Within DFT-PBEsol, PbGeSeO6 [P312] is found to have an average volume per atom of 13 Å³ per atom.
cubic V<sub>4</sub>CuSe<sub>8</sub> [F-43m] was studied in DFT-r2SCAN, where its average volume per atom equals 20 Å³ per atom.
Within DFT-r2SCAN, trigonal Cd<sub>2</sub>LiK<sub>3</sub>F<sub>9</sub> [P-3m1] is found to have an average volume per atom of 15 Å³ per atom.
tetragonal Au<sub>2</sub>Zr [I4/mmm] was studied in B3LYP, where its average volume per atom equals 20 Å³ per atom.
Within r2SCAN+U, BaCu(CO3)2 [P-1] is found to have an average volume per atom of 13 Å³ per atom.
Within r2SCAN+rVV10, orthorhombic Ag<sub>2</sub>RaGeS<sub>4</sub> [I222] is found to have an average volume per atom of 24 Å³ per atom.
tetragonal MnMg<sub>14</sub>CaO<sub>16</sub> [P4/mmm] was studied in r2SCAN+U, where its average volume per atom equals 10 Å³ per atom.
Within MACE-MPA-0 (machine-learned potential), cubic Au<sub>3</sub>Cr [Pm-3m] is found to have an average volume per atom of 18 Å³ per atom.
tetragonal MgK<sub>2</sub>GeS<sub>4</sub> [I-42m] was studied in DFT (LDA), where its average volume per atom equals 22 Å³ per atom.
Cd2Hg3Se2TeS2 [Pm] (at 1.5 GPa) was studied in PET-OMAD-S+D3(BJ) (machine-learned potential), where its average volume per atom equals 26 Å³ per atom.
rhombohedral MgHg<sub>3</sub>CdTe<sub>5</sub> [R3m] (at a pressure of 3 GPa) was studied in DFT-HSE06, where its average volume per atom equals 33 Å³ per atom.
Within DFT-r2SCAN, rhombohedral Zn<sub>16</sub>PtY<sub>2</sub> [R3m] is found to have an average volume per atom of 15 Å³ per atom.
trigonal SnHgSe [P3m1] was studied in AM05, where its average volume per atom equals 27 Å³ per atom.
cubic barium hexafluorosilicate [Fm-3m] (+1.5% equibiaxial strain in (001)) was studied in PET-MAD-S 1.6 (machine-learned potential), where its average volume per atom equals 20 Å³ per atom. Experimentally, unstrained BaSiF6 (R-3m) has a volume of 13.08 Å³/atom (diffraction).
orthorhombic Ti<sub>3</sub>O [Pmma] was studied in DFT-r2SCAN, where its average volume per atom equals 13 Å³ per atom. Measurements on Ti3O (P-31c) find a volume of 13.72 Å³/atom (diffraction).
orthorhombic BiTi<sub>2</sub>Zr [Cmcm] was studied in DFT-r2SCAN, where its average volume per atom equals 21 Å³ per atom.
orthorhombic AlAuNb<sub>4</sub> [Cmmm] was studied in DFT-r2SCAN, where its average volume per atom equals 17 Å³ per atom.
Within HISS, orthorhombic AgCuFr<sub>2</sub>S<sub>4</sub> [Amm2] is found to have an average volume per atom of 38 Å³ per atom.
Within r2SCAN+rVV10, monoclinic RhGa<sub>2</sub>CuS<sub>5</sub> [P2<sub>1</sub>/m] is found to have an average volume per atom of 19 Å³ per atom.
Within DFT-r2SCAN, BaTeO3 [Pnma] is found to have an average volume per atom of 20 Å³ per atom. Experimentally, BaTeO3 (P21/m) has a volume of 18.76 Å³/atom (diffraction).
Ba4Hg2AsP3 [P1] (Cm order with 31% unlike pairs) was studied in DFT-PBEsol (remark: doubtful: it relaxed to a cell whose proportions differ from the given one's by over 8%), where its average volume per atom equals 30 Å³ per atom.
Within DFT-PBEsol, post-perovskite magnesium metagermanate [Cmcm] (+2% equibiaxial strain in (100)) is found to have an average volume per atom of 10 Å³ per atom. In experiments on unstrained MgGeO3 (C2/c), the volume is 10.88 Å³/atom (293 K, diffraction).
Within r2SCAN+D4, monoclinic CuCl<sub>3</sub> [C2/m] is found to have an average volume per atom of 22 Å³ per atom.
monoclinic RbTlFeCrVO<sub>9</sub>P [C2/m] was studied in r2SCAN+U, where its average volume per atom equals 15 Å³ per atom.